DFT results

tetragonal Na2ZnTiS4 in No. 82 | DFT (r2SCAN) | ΔE_f: -1.31 eV/atom
tetragonal W2B in No. 140 | DFT (r2SCAN) | ΔE_f: -0.27 eV/atom; vs measured: formation enthalpy = -87 kJ/mol (single crystal)
tetragonal TiSi4C5 in No. 82 | revTPSS | ΔE_f: -0.23 eV/atom
RhSbO4 in I41md | r²SCAN+U | ΔE_f: -1.40 eV/atom
hexagonal Mg2Ga in No. 190 | DFT (r2SCAN) | ΔE_f: -0.15 eV/atom; vs measured: formation enthalpy = -35.1 kJ/mol, or -0.12126 eV/atom (referred to solid Mg and solid Ga)
orthorhombic Mg3Pd3In2 in No. 71 | DFT (r2SCAN) | ΔE_f: -0.55 eV/atom
BiMn2SnO6 in P1 | r²SCAN+U | ΔE_f: -1.79 eV/atom
AgNO3 in R-3c | DFT (r2SCAN) | ΔE_f: -0.29 eV/atom; vs measured: AgNO3 (Pbca): formation enthalpy = -124.39 kJ/mol (298.15 K)
tetragonal Tl2GeSiTe4 in No. 121 | r²SCAN+rVV10 | ΔE_f: -0.18 eV/atom
rhombohedral Ga5Al2As4P3 in No. 160 | DFT (r2SCAN) | ΔE_f: -0.53 eV/atom
ε-Ag3Sn in Pmmn | r²SCAN-L | ΔE_f: 0.02 eV/atom; vs measured: formation enthalpy = -18.76 kJ/mol (298.15 K, solid-state EMF at 327-427 K)
orthorhombic La4As3P in No. 65 | r²SCAN+rVV10 | ΔE_f: -1.83 eV/atom
orthorhombic Sc2HfRu3Si3 in No. 38 | LAK | ΔE_f: -0.97 eV/atom
tetragonal LaIrSiO in No. 129 | DFT (PBEsol) | ΔE_f: -1.88 eV/atom
La6ZnGa5 in Immm | DFT (r2SCAN) | ΔE_f: -0.58 eV/atom
Hf3RhNi2Al3 in P-62m | DFT (PBEsol) | ΔE_f: -0.69 eV/atom